Simulation summary

We ran PBEsol+DMFT on TiCoAl2 [R-3m] and found that its linear specific heat coefficient γ is 18.508 mJ/(mol K²). We ran GGA-PBEsol on TiPtSi [F-43m] and found that its average linear thermal expansion coefficient at 300 K is 6.320 ×10⁻⁶ K⁻¹, its Grüneisen parameter at 300 K is 1.543, its C_P(T = 300 K) is 67.14 J/(mol K) and its entropy at 298.15 K is 78.27 J/(mol K). We ran r²SCAN on V2CrGe [P42/mmc] and found that its ΔE_hull is 19 meV per atom, its cohesion energy is 4.47 eV atom⁻¹, its DOS(E_F) is 0.53 per eV per atom, its Sommerfeld parameter γ from the bare DOS at E_F is 4.96 mJ/(mol K²) and its mass per unit volume is 7.26 g cm⁻³. We ran r²SCAN on B2 PdAl [Pm-3m] and found that its average linear thermal expansion coefficient at 300 K is 12.82 ×10⁻⁶ K⁻¹, its Grüneisen parameter at 300 K is 2.438, its C_P(T = 300 K) is 47.92 J/(mol K) and its entropy at 298.15 K is 65.02 J/(mol K). We ran PBEsol+DMFT on NbW [I41/amd] and found that its linear specific heat coefficient γ is 2.964 mJ/(mol K²). We ran r²SCAN on PtIrO4 [P2/m] and found that its ΔE_hull is 24 meV per atom, its cohesion energy is 4.79 eV atom⁻¹, its DOS(E_F) is 0.25 per eV per atom, its Sommerfeld parameter γ from the bare DOS at E_F is 3.54 mJ/(mol K²), its mass per unit volume is 11.65 g cm⁻³ and its heat of formation with spin-orbit effects included is -0.794 eV atom⁻¹. We ran r²SCAN on ordered PdGe0.5Si0.5 [Pmc21] and found that its ΔE_hull is 62 meV per atom, its cohesion energy is 4.64 eV atom⁻¹, its DOS(E_F) is 0.25 per eV per atom, its Sommerfeld parameter γ from the bare DOS at E_F is 1.16 mJ/(mol K²) and its mass per unit volume is 8.42 g cm⁻³. We ran r2SCAN+rVV10 on Ba4AuI2Br [P2/m] and found that its ΔE_hull is 28 meV per atom, its cohesion energy is 3.60 eV atom⁻¹, its DOS(E_F) is 0.53 per eV per atom, its Sommerfeld parameter γ from the bare DOS at E_F is 9.92 mJ/(mol K²), its mass per unit volume is 5.55 g cm⁻³ and its heat of formation with spin-orbit effects included is -1.462 eV atom⁻¹. When rosiaite-type SrSb2O6 is calculated with r²SCAN, the C_V at 50 K is 28.8 J/(mol K), the C_V at 100 K is 68.4 J/(mol K), the C_V at 200 K is 129.6 J/(mol K), the C_V at 298 K is 166.5 J/(mol K), the C_V at 600 K is 206.1 J/(mol K) and the C_V at 1000 K is 217.8 J/(mol K). When LaGa3 [C2/m] is calculated with r²SCAN, the ΔE_hull is 0.0 meV per atom, the cohesion energy is 3.79 eV atom⁻¹, the DOS(E_F) is 0.19 per eV per atom, the Sommerfeld parameter γ from the bare DOS at E_F is 1.80 mJ/(mol K²) and the mass per unit volume is 6.71 g cm⁻³. When non-crystalline silicon-tellurium-selenium (39 at.% Si, 11 at.% Te and 50 at.% Se) is calculated with r2SCAN+rVV10 (remark: a learned potential made the glass), the phonon entropy S_ph (T = 300 K) is 4.10 k_B per atom and the E_ZPE is 40.0 meV per atom. We ran r²SCAN on ordered Ba0.5Sr0.5Si2 [C2221] and found that its average linear thermal expansion coefficient at 300 K is 11.22 ×10⁻⁶ K⁻¹, its Grüneisen parameter at 300 K is 1.316, its C_P(T = 300 K) is 69.03 J/(mol K) and its entropy at 298.15 K is 93.06 J/(mol K). When HgCoS2 [R-3m] is calculated with PBEsol+DMFT, the linear specific heat coefficient γ is 7.000 mJ/(mol K²). We ran r²SCAN on CuIn2PS2 [I-4m2] and found that its vib. entropy (50 K) is 28.2 J/(mol K), its vib. entropy (100 K) is 73.2 J/(mol K), its vib. entropy (200 K) is 146.4 J/(mol K), its vib. entropy (298 K) is 198.6 J/(mol K), its vib. entropy (600 K) is 298.2 J/(mol K) and its vib. entropy (1000 K) is 373.8 J/(mol K). We ran r²SCAN on Mn3Sn [Fm-3m] and found that its ΔE_hull is 39 meV per atom, its cohesion energy is 3.25 eV atom⁻¹, its DOS(E_F) is 0.75 per eV per atom, its Sommerfeld parameter γ from the bare DOS at E_F is 7.04 mJ/(mol K²), its mass per unit volume is 7.20 g cm⁻³ and its heat of formation with spin-orbit effects included is -0.017 eV atom⁻¹. Experiment gives Mn3Sn (P63/mmc) a Sommerfeld coefficient of 32.48 mJ/(mol K²) (single crystal, fit over 2-15 K, low-temperature specific heat). When Y6Mg5In [Cmmm] is calculated with r²SCAN, the ΔE_hull is 0.0 meV per atom, the cohesion energy is 3.19 eV atom⁻¹, the DOS(E_F) is 1.04 per eV per atom, the Sommerfeld parameter γ from the bare DOS at E_F is 29.4 mJ/(mol K²) and the mass per unit volume is 3.89 g cm⁻³. When Sr2Pd3Zn2 [C2/m] is calculated with r²SCAN, the ΔE_hull is 90 meV per atom, the cohesion energy is 3.23 eV atom⁻¹, the DOS(E_F) is 0.40 per eV per atom, the Sommerfeld parameter γ from the bare DOS at E_F is 6.65 mJ/(mol K²) and the mass per unit volume is 6.92 g cm⁻³. When YRu6P4 [P-6m2] is calculated with r²SCAN, the ΔE_hull is 5 meV per atom, the cohesion energy is 5.86 eV atom⁻¹, the DOS(E_F) is 0.38 per eV per atom, the Sommerfeld parameter γ from the bare DOS at E_F is 10.0 mJ/(mol K²) and the mass per unit volume is 8.88 g cm⁻³. We ran r²SCAN on CrIrBe4 [F-43m] and found that its ΔE_hull is 0.0 meV per atom, its cohesion energy is 4.77 eV atom⁻¹, its DOS(E_F) is 0.16 per eV per atom, its Sommerfeld parameter γ from the bare DOS at E_F is 2.28 mJ/(mol K²), its mass per unit volume is 8.14 g cm⁻³ and its heat of formation with spin-orbit effects included is -0.464 eV atom⁻¹. When YAlB4 [Cmmm] is calculated with r²SCAN, the ΔE_hull is 15 meV per atom, the cohesion energy is 5.95 eV atom⁻¹, the DOS(E_F) is 0.12 per eV per atom, the Sommerfeld parameter γ from the bare DOS at E_F is 1.62 mJ/(mol K²) and the mass per unit volume is 4.32 g cm⁻³. When non-crystalline Sn19.1Zn6.8In6.4Ga5.3O62.5 is calculated with r2SCAN+rVV10 (remark: a learned potential made the glass), the phonon entropy S_ph (T = 300 K) is 2.48 k_B per atom and the E_ZPE is 66.2 meV per atom. When Fe2P-type Mn2P [P-62m] is calculated with r²SCAN, the vib. entropy (50 K) is 3.0 J/(mol K), the vib. entropy (100 K) is 17.1 J/(mol K), the vib. entropy (200 K) is 49.2 J/(mol K), the vib. entropy (298 K) is 74.1 J/(mol K), the vib. entropy (600 K) is 123.3 J/(mol K) and the vib. entropy (1000 K) is 160.8 J/(mol K). Experiment gives it a standard entropy of 91.02 J/(mol K) (298.15 K, adiabatic calorimetry). When Mg4Pd5Bi4 [R3m] is calculated with r²SCAN, the ΔE_hull is 16 meV per atom, the cohesion energy is 3.29 eV atom⁻¹, the DOS(E_F) is 0.34 per eV per atom, the Sommerfeld parameter γ from the bare DOS at E_F is 10.4 mJ/(mol K²), the mass per unit volume is 8.82 g cm⁻³ and the heat of formation with spin-orbit effects included is -0.443 eV atom⁻¹. When CoGaCrO4 [P4122] is calculated with r2SCAN+U, the C_V at 50 K is 10.5 J/(mol K), the C_V at 100 K is 41.3 J/(mol K), the C_V at 200 K is 97.3 J/(mol K), the C_V at 298 K is 129.5 J/(mol K), the C_V at 600 K is 161.0 J/(mol K) and the C_V at 1000 K is 169.4 J/(mol K). We ran r²SCAN on BaSi(PO4)2 [C2/m] and found that its C_V at 50 K is 26 J/(mol K), its C_V at 100 K is 68 J/(mol K), its C_V at 200 K is 138 J/(mol K), its C_V at 298 K is 185 J/(mol K), its C_V at 600 K is 254 J/(mol K) and its C_V at 1000 K is 281 J/(mol K). We ran r²SCAN on BaCuMnSe3 [P21/m] and found that its ΔE_hull is 57 meV per atom, its cohesion energy is 3.93 eV atom⁻¹, its DOS(E_F) is 0.37 per eV per atom, its Sommerfeld parameter γ from the bare DOS at E_F is 5.28 mJ/(mol K²) and its mass per unit volume is 5.64 g cm⁻³. We ran r²SCAN on Mg6RhAu2 [P-3m1] and found that its ΔE_hull is 84 meV per atom, its cohesion energy is 2.91 eV atom⁻¹, its DOS(E_F) is 0.33 per eV per atom, its Sommerfeld parameter γ from the bare DOS at E_F is 7.11 mJ/(mol K²), its mass per unit volume is 6.65 g cm⁻³ and its heat of formation with spin-orbit effects included is -0.409 eV atom⁻¹. When In2CrF4 [P2/m] is calculated with r2SCAN+U+rVV10, the ΔE_hull is 155 meV per atom, the DOS(E_F) is 0.12 per eV per atom, the Sommerfeld parameter γ from the bare DOS at E_F is 2.03 mJ/(mol K²) and the mass per unit volume is 5.20 g cm⁻³. We ran r²SCAN on SrMgAgZn2 [Imm2] and found that its ΔE_hull is 44 meV per atom, its cohesion energy is 2.06 eV atom⁻¹, its DOS(E_F) is 0.54 per eV per atom, its Sommerfeld parameter γ from the bare DOS at E_F is 6.30 mJ/(mol K²) and its mass per unit volume is 5.20 g cm⁻³. When Pd4Cu2Zn [P1] is calculated with r²SCAN, the ΔE_hull is 82 meV per atom, the cohesion energy is 3.87 eV atom⁻¹, the DOS(E_F) is 0.37 per eV per atom, the Sommerfeld parameter γ from the bare DOS at E_F is 6.09 mJ/(mol K²) and the mass per unit volume is 10.56 g cm⁻³. When SnHfMoS6 [P3m1] (at p = 4 GPa) is calculated with PBEsol+DMFT, the linear specific heat coefficient γ is 7.227 mJ/(mol K²). When Ba3ScRhO6 [R-3c] is calculated with r²SCAN, the vib. entropy (50 K) is 21 J/(mol K), the vib. entropy (100 K) is 75 J/(mol K), the vib. entropy (200 K) is 179 J/(mol K), the vib. entropy (298 K) is 264 J/(mol K), the vib. entropy (600 K) is 437 J/(mol K) and the vib. entropy (1000 K) is 573 J/(mol K).